## amorphous Hf0.95Al0.05O1.975
r²SCAN+rVV10 results
remark: a learned potential made the glass
Cahill-Pohl lower limit to the thermal conductivity at 300 K: 0.94 W/(m·K)
Cahill-Pohl minimum thermal conductivity at high temperature: 1.0 W/(m·K)
longitudinal acoustic (LA) sound velocity v_LA: 4.88 km/s
transverse sound velocity: 2.56 km/s

## MgZnIn2 (R-3m), at the lattice parameters of AgZnIn2
HSE06 results
calculated energy gap: 0.0 eV

## O3-NaRhO2
HSE06 results
calculated E_g (direct): 3.34 eV
calculated SOC-corrected band gap: 3.22 eV
observed: band gap 1.8 eV (298 K, UV-vis diffuse reflectance)

## Fe2CrO5 (Cmcm)
r²SCAN+U results
energy above the convex hull: 82 meV atom⁻¹
density: 4.55 g/cc

## monoclinic ZrO2 (P21/c), V(O)–Sr(Zr) pair
PBE0 results
binding energy for (Sr(Zr)–V(O))[0] from Sr(Zr)[-2] + V(O)[+2] (positive means attraction): 1.71 eV
binding energy for (Sr(Zr)–V(O))[-1] from Sr(Zr)[-2] + V(O)[+1] (positive means attraction): 1.06 eV
binding energy for (Sr(Zr)–V(O))[-2] from Sr(Zr)[-2] + V(O)[0] (positive means attraction): 0.27 eV

## SmFeO3 (Pnma)
r2SCAN results
mean atomic volume: 12 Å3/atom
observed: volume 11.64 Å³/atom (296 K, diffraction)

## rock-salt BaTe (Fm-3m), Sb on Te's site
r²SCAN+rVV10 with HSE06 band edges results
ZPL (e⁻ capture at q = 0): 1.28 eV
structural relaxation energy after a defect of charge 0 captures an electron: 0.29 eV
avg. phonon energy (e⁻ capture at q = 0): 13 meV
lower bound on the HR factor for electron capture at charge 0: 22.0
classical barrier for nonradiative electron capture in the 0 charge state: 0.85 eV
emission maximum assuming radiative electron capture by a center of charge 0: 0.99 eV

## Al2Sn4O11 (P-1)
SevenNet-l3i5+D3(BJ) (machine-learned potential) results
frequency of the lowest Γ-point optical mode (negative values denote imaginary frequencies): 69.85 cm^-1

## Ba2SrO3 (Fddd), conduction-band electrons
HSE06 + spin-orbit coupling results
thermoelectric power at 300 K and a carrier density of 1e+18 cm⁻³: -516 μV/K
thermoelectric power at 300 K and a carrier density of 1e+19 cm⁻³: -320 μV/K
thermoelectric power at 300 K and a carrier density of 1e+20 cm⁻³: -140 μV/K
thermoelectric power at 300 K and a carrier density of 1e+21 cm⁻³: -32 μV/K

## Ti8PdSn2 (C2/m)
r2SCAN results
V_zz(Pd): 12.6 ×10²¹ V/m²
EFG asymmetry (Pd): 0.65
Pd quadrupolar coupling magnitude: 200 MHz
Pd NQR frequency ν_NQR (highest line): 56.2 MHz
V_zz(Sn): -2.60 ×10²¹ V/m²
EFG asymmetry (Sn): 0.97

## ScRhPtIn (I-4m2)
r2SCAN results
V_zz(In): -1.45 ×10²¹ V/m²
EFG asymmetry (In): 0.00
In quadrupolar coupling magnitude: 27.0 MHz
In NQR frequency ν_NQR (highest line): 4.50 MHz

## Fr2MnI6 (Fm-3m)
r²SCAN+U+rVV10 results
ħω_p (intraband, unscreened): 1.45 eV
lowest plasmon energy: 1.33 eV
energy width of the transparent range above the plasmon: 0.00 eV
solar-weighted absorptance of an optically thick sample: 79 %
light transmittance τ_v of a 10 nm layer: 88 %
mean interband ε″ (800–2500 nm): 7.1

## Y4SiSb2 (I-42d)
r²SCAN+rVV10 results
Y magnetic moment: 0.19 μ_B
Si magnetic moment: -0.05 μ_B

## Hf2TiRh3Ni2B (Amm2)
vdW-DF2 results
mean atomic volume: 15 Å3/atom

## C20H14N2O8 (P-1)
r²SCAN+rVV10 shifted to the HSE06 gap results
long-wavelength limit of the optical refractive index n_∞: 1.89
electronic part of the relative permittivity (ε_el): 3.58
optical constant n at 589 nm: 2.00
double refraction at long wavelengths: 0.685
birefringence at a wavelength of 589 nm: 0.847
direct absorption edge (α = 1 μm⁻¹): 2.30 eV

## triphylite (LiFePO4)
B3LYP results
site-resolved spin magnetic moment of Fe: 3.44 μ_B
observed: ordered moment 3.8 μB (olivine, for Fe, neutron diffraction)

## cubic NaTaO3 (Pm-3m)
PET-OMat-S (machine-learned potential) results
longitudinal sound speed in the polycrystalline material: 7.141 km/s
speed of sound (shear waves, polycrystal): 4.055 km/s
Debye temperature from elastic constants: 576.7 K

## Hf2CTe (R3m)
r2SCAN results
V_zz(C): -0.18 ×10²¹ V/m²
EFG asymmetry (C): 0.00
V_zz(Te): 13.0 ×10²¹ V/m²
EFG asymmetry (Te): 0.00

## RbLiHfS3 (Cmcm)
r²SCAN shifted to the HSE06 gap results
index of refraction along a at a wavelength of 589 nm: 2.67
index of refraction for b-polarized light (589 nm): 2.30
n_c(589 nm): 2.56

## Pt6AlSn (P4/mmm)
r2SCAN results
volume-specific absorption cross-section σ_abs/V of a small sphere in H₂O (400–700 nm): 9.8 μm²/μm³
volume-specific absorption cross-section σ_abs/V of a small sphere in H₂O (700–1350 nm): 2.1 μm²/μm³

## Ba2MgBi2 (Cmc21), at 300 K
r²SCAN+rVV10 results
third-order force as a percentage of the second-order force for classical thermal displacements: 19
percentage contribution of four-phonon processes to the scattering of heat-carrying phonons: 7
100 × κ_C/(κ_P + κ_C): 4

## Ba3WO6 (P21/c)
r2SCAN results
wavenumber of the highest-lying longitudinal polar phonon: 666 cm^-1

## ThSc2 (R-3m)
r2SCAN results
real part of the relative permittivity at 633 nm: -5.4
imaginary part of the dielectric constant at a wavelength of 633 nm: 31

## Ba2SiSe4 (P21/m), Se on Si's site
r²SCAN+rVV10 with HSE06 band edges results
remark: further charges may be stable
ZPL (e⁻ capture at q = -1): 1.66 eV
structural relaxation energy after a defect of charge -1 captures an electron: 0.80 eV
avg. phonon energy (e⁻ capture at q = -1): 17 meV
lower bound on the HR factor for electron capture at charge -1: 46.5
classical barrier for nonradiative electron capture in the -1 charge state: 0.23 eV
emission maximum assuming radiative electron capture by a center of charge -1: 0.86 eV